DFT results

PBEsol+DMFT gives Pd2AuSn in Fm-3m a γ of 3.364 mJ/(mol K²).
PBEsol+DMFT predicts that ScTiAl6 in P-6m2 has a γ of 9.616 mJ/(mol K²).
PBEsol+DMFT gives a film with its surfaces parallel to the (101) planes of VCu2 (slab thickness ca. 10 Å, Miller indices {331} in the underlying cubic lattice, Ag substitution at the outermost Cu positions) a γ of 11.898 mJ/(mol K²).
PBEsol+DMFT gives Y3RuAu2 in P4/mmm a γ of 9.090 mJ/(mol K²).
PBEsol+DMFT gives HfAlNbN3 in P3m1 a γ of 2.484 mJ/(mol K²).
PBEsol+DMFT gives VHfS4 in P-6m2 a γ of 19.002 mJ/(mol K²).
PBEsol+DMFT predicts that RhCo in P-3m1 has a γ of 20.50 mJ/(mol K²).
PBEsol+DMFT gives VCrPt2 in P4/mmm a γ of 28.704 mJ/(mol K²).
PBEsol+DMFT gives MgHf2Ni9 in P4/mmm ((001) biaxial strain, ε = +1.6%) a γ of 43.33 mJ/(mol K²).
PBEsol+DMFT gives a (001) film of Ni3P (about 10 Å thick, with Pt for the outermost Ni) a γ of 5.012 mJ/(mol K²).
PBEsol+DMFT gives PdTe2 in Pnnm a γ of 2.994 mJ/(mol K²). In the lab, PdTe2 (P-3m1) shows a Sommerfeld coefficient of 6 mJ/(mol K²) (from 0.4 to 3 K, from the normal state's heat capacity, on a single crystal).
PBEsol+DMFT gives Fe7Ge in Fm-3m (on the lattice of Ni7Ge) a γ of 84.64 mJ/(mol K²).
PBEsol+DMFT gives TaWMo2N4 in Amm2 a γ of 9.280 mJ/(mol K²).
PBEsol+DMFT predicts that ErFe2Si2 in I4/mmm ((001) biaxial strain, ε = -1%) has a γ of 17.205 mJ/(mol K²).
PBEsol+DMFT predicts that ScRuCo2C in P4/mmm has a γ of 16.225 mJ/(mol K²).
PBEsol+DMFT gives Nb8Cr in I4/mmm a γ of 34.119 mJ/(mol K²).